Calculated properties

AlSb (space group F-43m), +1.5% biaxial strain in the (001) plane, other dimensions held by PBE+D3 -> computed direct gap Eg,dir 1.297 eV [experiment: unstrained AlSb (zincblende, F-43m): smallest direct gap 2.22 eV (298 K, electroreflectance)]
cadmium sulfide (space group #194) by GW (G0W0 from PBE) -> computed direct gap Eg,dir 1.156 eV [experiment: CdS (wurtzite, P63mc): band gap 2.45 eV]
ScInN₂ (space group #115), (001) in-plane biaxial strain of +1% by rSCAN -> computed direct gap Eg,dir 2.301 eV
Ba₂TiSnO₆ (space group #25), (001) in-plane biaxial strain of -2% by WC -> computed direct gap Eg,dir 2.527 eV
Ga₂PSb (space group #122) by HSE06 -> computed direct gap Eg,dir 1.733 eV
hexagonal zinc sulfide, under 4 GPa by PBEsol -> computed direct gap Eg,dir 2.359 eV [experiment: ZnS (2H, P63mc) at ambient pressure: band gap 3.91 eV (2 K, gap at Gamma)]
hexagonal GST by HSEsol -> computed direct gap Eg,dir 0.635 eV [experiment: optical gap 0.5 eV (hexagonal)]
rock-salt magnesium sulfide, (001) in-plane biaxial strain of +1% by HSE06@PBE -> computed direct gap Eg,dir 4.816 eV
w-BN (space group P63mc), -2.4% biaxial strain in the (10-10) plane by LDA -> computed direct gap Eg,dir 7.805 eV [experiment: BN (hexagonal (h-BN), P63/mmc): smallest direct gap 6.45 eV (film, doped, 300 K, photocurrent excitation spectroscopy)]
Li₆MgCl₈ (space group #225), (110) in-plane biaxial strain of -2.25% by HSEsol -> computed direct gap Eg,dir 7.617 eV
zinc-blende BeS (space group F-43m) by HSE06@PBE -> computed direct gap Eg,dir 6.828 eV
half-Heusler TiPdGe, under 10 GPa by GW (G0W0 from PBE) -> computed direct gap Eg,dir 2.032 eV
K₂AgP (space group #63) by PBEsol0 -> computed direct gap Eg,dir 2.448 eV
SrMg2As2 (space group P-3m1) by r2SCAN0 -> computed direct gap Eg,dir 3.451 eV
rutile tin dioxide (space group #136), under 6 GPa by GW (G0W0 from PBE) -> computed direct gap Eg,dir 2.773 eV [experiment: SnO2 (rutile, P42/mnm) at ambient pressure: band gap 3.8 eV (powder, UV-vis-NIR diffuse reflectance)]
Ge₂NBr (space group #31), ultrathin sheet, 2 monolayers by PBE0@PBE -> computed direct gap Eg,dir 2.308 eV